Task: estimate the r2SCAN with spin–orbit coupling result for Cs2PbO2 in P-1.
Answer: hole-band spin splitting 0.00 meV, valence-band spin-splitting coefficient α 0.00 eV Å, conduction-band spin splitting Δc 0.00 meV and conduction-band spin-splitting constant α 0.00 eV Å

Q: What does r2SCAN+rVV10 give for C36H20N10O10Pb2 in P-1, No. 2?
A: The calculated band gap Eg is 2.70 eV.

Task: estimate the r2SCAN with spin–orbit coupling result for C20H20MnN6O10 in P-1, No. 2.
Answer: spin magnetization 0.11 T

Measurements on unstrained LaGa2 (P6/mmm) find a volume of 23.79 Å³/atom (diffraction).
Q: What does PET-OMat-S (machine-learned potential) give for LaGa2 in P6/mmm, No. 191 (-1% strain applied along the [1-100] axis)?
A: The atomic volume is 24.0 Å3/atom.

Q: What does r2SCAN with spin–orbit coupling give for beta-Tl2UO2(TeO3)2?
A: The hole-band spin splitting is 0.00 meV, the valence-band spin-splitting coefficient α is 0.00 eV Å, the conduction-band spin splitting Δc is 0.00 meV and the conduction-band spin-splitting constant α is 0.00 eV Å.

Q: What does r2SCAN+rVV10 with HSE06 band edges give for orthorhombic BeSiN2(100) grown on monoclinic Ta2O5(100)?
A: The band offset VBM(BeSiN2) − VBM(Ta2O5) is 1.14 eV and the band offset CBM(BeSiN2) − CBM(Ta2O5) is 2.95 eV.

Q: What does r2SCAN+rVV10 give for PmAcS3 in Pnma, No. 62?
A: The energy spacing of the two uppermost valence bands is 0.00 eV.

Task: estimate the DFT (r2SCAN) result for MoSn2 in P6222.
Answer: atomic volume 20.9 Å3/atom

Q: What does DFT (r2SCAN) give for eta-Ti4Ni2O?
A: The density is 6.01 g/cm³, the E_hull (compound itself excluded from the hull) is -67 meV/atom, the crystal binding energy relative to isolated atoms is 5.54 eV/atom and the total density of states (TDOS) at EF is 0.62 per eV per atom.

Q: What does hybrid DFT (HSE06) give for Sr3P2O2S6 in C2/m?
A: The atomic volume is 21.6 Å3/atom.

Task: estimate the DFT (r2SCAN) result for amorphous silicon yttrium aluminum oxynitride (Y/(Si+Y+Al) = 0.42, Al/(Si+Y+Al) = 0.09, N/(N+O) = 0.1) (remark: a learned potential made the glass).
Answer: ΔEf -3.103 eV/atom

Q: What does DFT (PBEsol) give for TiRuAl2 in F-43m, No. 216 ((001) biaxial strain, ε∥ = +2.4%, ε⊥ = 0)?
A: The strain energy is 16.75 meV/atom and the avg. in-plane stress (+ = tension) is 7.492 GPa.

Q: What does DFT (r2SCAN) give for ScAg2Zn9 in R-3m?
A: The mean interband ε″ (800–2500 nm) is 48.

Q: What does DFT (LDA) give for ordered Cd0.75Hg0.25Te in Pmm2, No. 25 (remark: without LO-TO splitting)?
A: The highest-frequency Γ mode without LO–TO splitting is 163 1/cm.

Q: What does hybrid DFT (HSE06) give for Ni on Sr's site in orthorhombic Sr2Si in Pnma (site 4c at 0.15 0.25 0.58) (remark: further charges may be stable)?
A: The (2+/1−) transition level above the valence band is 0.27 eV and the (2+/1−) transition level below the conduction band is 0.54 eV.

Task: estimate the DFT (r2SCAN) result for La3YGa4 in P4/mmm.
Answer: unscreened free-carrier plasma energy ħω_p 3.39 eV, minimum unscreened plasma energy over polarizations 2.64 eV, position of the lowest plasmon resonance 12.71 eV, LSPR quality factor −ε′/ε″ (λ = 633 nm) 0.24, solar absorptance αs (opaque) 38 % and visible light transmission (VLT) through a 10 nm film 18 %

Task: estimate the DFT (r2SCAN) result for the (100) facet of PbP7 in P2_1/c, No. 14 (P termination above P and Pb).
Answer: workfunction 4.68 eV

Q: What does DFT (r2SCAN) give for Pd3InP in P1, No. 1?
A: The calculated band gap Eg is 0.00 eV.

Q: What does DFT (r2SCAN) give for Bi2MgO4 in P4/ncc, No. 130?
A: The atomic volume is 15.5 Å3/atom.

Q: What does hybrid DFT (HSE06) give for Se on O's site in amorphous Ta2O5 (mean over sites) (remark: this method missed its lab check; a learned potential made the glass; only 1 of 6 sites gave a value)?
A: The vertical CTL (+2 → +1) vs. VBM is 4.56 eV and the vertical (Franck–Condon) +2 → +1 transition level below the CBM is 0.32 eV.

Q: What does DFT (r2SCAN) give for TlCuUS3 in Cmcm?
A: The atomic volume is 24.2 Å3/atom.

Task: estimate the DFT (r2SCAN) result for CuAuGe in P4/nmm, No. 129.
Answer: bulk resistivity times mean free path along the axis where the product is largest 10.1 ×10⁻¹⁶ Ω m²

Task: estimate the hybrid DFT (HSE06) result for the (100) facet of Ti3GaC in P4/mbm, No. 127 (5.8 Å thick layer).
Answer: workfunction 2.59 eV

Q: What does DFT (r2SCAN) give for YHf3N4 in P6_3/mmc, No. 194 (remark: without LO-TO splitting)?
A: The highest-frequency Γ mode without LO–TO splitting is 529 1/cm.